Calculated properties

| Crystal | Symmetry | Case | Theory | Result | expt. |
|---|---|---|---|---|---|
| Ir$_{7}$Al | Fm-3m | - | DFT (r2SCAN) | ρ 20.19 g/cm³; decomposition energy ΔE$_{d}$ (compound minus competing phases) 11 meV atom⁻¹; E$_{coh}$ per atom 6.93 eV atom⁻¹; Fermi-level density of states 0.64 per eV per atom | - |
| Gd$_{2}$Mg$_{3}$Au$_{5}$ | R-3m | - | r²SCAN+rVV10 | K$_{0}$ 88 GPa | - |
| diamond cubic silicon | - | pressurized to 4.5 GPa | SCC-DFTB (tight binding) | calculated VBM–CBM gap 1.7 eV | Si (diamond, Fd-3m) at ambient pressure: band gap 1.11 eV (298 K) |
| InB$_{3}$N$_{4}$ | P-43m | (001) plane strained biaxially by +1.5%, remaining dimensions unchanged | HSE06@PBE | calculated minimum direct band gap 4.493 eV | - |
| AuCu3-type LaPd$_{3}$ | - | - | DFT (r2SCAN) | ⟨v$_{F}$⟩ 7.815 10⁵ m/s; unscreened plasma energy averaged over polarisation directions 4.620 eV; ρ × λ (directional average) 18.86 10⁻¹⁶ Ω m² | - |
| GaAlBr$_{4}$ | Pnna | - | hybrid DFT (HSE06) | calculated direct band gap 4.87 eV | - |
| 2H-LiNbSe$_{2}$ | P6$_{3}$/mmc | - | r²SCAN+D4 | ρ 5.94 g/cm³; decomposition energy ΔE$_{d}$ (compound minus competing phases) -32 meV atom⁻¹ | - |
| Ti$_{2}$NbCN$_{2}$ | P3m1 | cell parameters taken from Hf$_{2}$NbCN$_{2}$ | DFT (r2SCAN) | DOS near E$_{F}$ (about ±0.2 eV) 0.460 states/eV per atom | - |
| Sn$_{5}$Sb$_{2}$Te$_{8}$ | R-3m | - | r²SCAN+rVV10 | net spin moment 0.0 Bohr magnetons per atom | - |
| Cs3InH6 | C2/m | - | DFT (r2SCAN) | mean atomic volume 22 Å³/atom | - |
| LiVWO$_{6}$ | Ama2 | - | DFT-PBE | E$_{form}$ -2.2 eV atom⁻¹ | - |
| KNO2 | Cm | - | r²SCAN+rVV10 | ρ 2.05 g/cm³; decomposition energy ΔE$_{d}$ (compound minus competing phases) 31 meV atom⁻¹; E$_{coh}$ per atom 3.87 eV atom⁻¹ | density 1.915 g/cm³ (monoclinic) |
| GeCrTe$_{3}$ | R-3 | freestanding sheet, N = 2 layers | DFT (LDA) | E$_{vac}$ − E$_{CBM}$ 4.9 eV | - |
| rubidium indium diselenide | I-42d | - | hybrid DFT (HSE06) | calculated VBM–CBM gap 2.2 eV | - |
| CeTa$_{2}$B$_{3}$ | Cmcm | - | DFT-PBE | net spin moment 0.1 Bohr magnetons per atom | - |
| HgPdV$_{2}$S$_{4}$ | C2/m | double counting: fixed, kelvin: 600 | PBEsol+DMFT at 600 K with a fixed double counting, paramagnetic | E$_{g}$ (DMFT, paramagnetic) 0.0 eV; ratio of the DMFT effective mass to the band mass 1.3; γ$_{DMFT}$ per f.u. 15.0 mJ/(mol K²); DMFT long-time local moment along one axis in the paramagnetic state, maximum over sites 0.3 μB; largest unscreened (instantaneous) local moment along one axis within DMFT 1.86 μB | - |
| germanium carbide | R-3m | - | DFT-PBEsol | lowest zone-center optical phonon frequency (negative if imaginary) 129.7 cm-1; average κ$_{L}$ at 300 K 142.5 W/(m·K); κ$_{L}$ (⊥ c, 300 K) 153.3 W/(m·K); lattice thermal conductivity in the c direction at 300 K 120.9 W/(m·K); lattice thermal conductivity (κ$_{xx}$ + κ$_{yy}$ + κ$_{zz}$)/3 at 300 K with one isotope per element 211.1 W/(m·K) | - |
| LiLaI2 | P3m1 | - | r²SCAN+rVV10 | ρ 5.23 g/cm³; E$_{coh}$ per atom 3.41 eV atom⁻¹ | - |
| MnCuGe | F-43m | double counting: fixed, kelvin: 600 | PBEsol+DMFT at 600 K with a fixed double counting, paramagnetic | E$_{g}$ (DMFT, paramagnetic) 0.0 eV; DMFT long-time local moment along one axis in the paramagnetic state, maximum over sites 3.6 μB; largest unscreened (instantaneous) local moment along one axis within DMFT 3.77 μB | - |
| θ-TaN | P-6m2 | - | DFT-PBEsol | DOS near E$_{F}$ (about ±0.2 eV) 0.035 states/eV per atom | - |
| Ta$_{2}$Si$_{3}$C$_{5}$ | R3m | Ga atom occupying a Si lattice site (site 3 of 3), Ga doping level: 16.7% | DFT-PBEsol | DOS near E$_{F}$ (about ±0.4 eV) 0.268 states/eV per atom | - |
| wurtzite gallium nitride | - | - | DFT-PBE | mean atomic volume 12 Å³/atom | volume 11.52 Å³/atom (diffraction) |
| Li$_{2}$BiSeBr$_{3}$ | P3m1 | - | hybrid DFT (HSE06) | calculated VBM–CBM gap 2.1 eV | - |
| TlLaSe$_{2}$ | P6$_{3}$/mmc | - | r²SCAN+rVV10 | mean atomic volume 32 Å³/atom | - |
| SrThN$_{2}$ | R-3m | - | HSE06, on the structure from r²SCAN+rVV10 | HSE06 electronic dielectric constant 6.41 | - |
| YPd$_{2}$Si$_{2}$ | I4/mmm | - | DFT-PBE | E$_{form}$ -0.9 eV atom⁻¹ | - |
| NaSmO$_{2}$ | C2/c | - | hybrid DFT (HSE06) | ρ 5.79 g/cm³; decomposition energy ΔE$_{d}$ (compound minus competing phases) 12 meV atom⁻¹ | - |
| ThTc | Cmcm | - | DFT-PBE | E$_{form}$ 0.0 eV atom⁻¹ | - |
| CaSi2 | I41/amd | - | DFT-PBEsol | intrinsic resistivity at 300 K 27 uOhm cm | CaSi2 (6-layer polytype, R-3m): resistivity 56 μΩ cm (single crystal, 295 K) |
| cubic boron arsenide | - | [001] axis strained by +2.4%, remaining dimensions unchanged | DFT-PBEsol | calculated minimum direct band gap 3.108 eV | unstrained BAs (F-43m): smallest direct gap 4.12 eV (298 K, ellipsometry) |
| Sr$_{4}$Cu$_{2}$Fe$_{2}$O$_{9}$ | P4/mmm | - | r²SCAN+rVV10 | net spin moment 0.0 Bohr magnetons per atom | - |
| LiMgCuBe$_{3}$ | P6$_{3}$mc | - | DFT (r2SCAN) | net spin moment 0.0 Bohr magnetons per atom | - |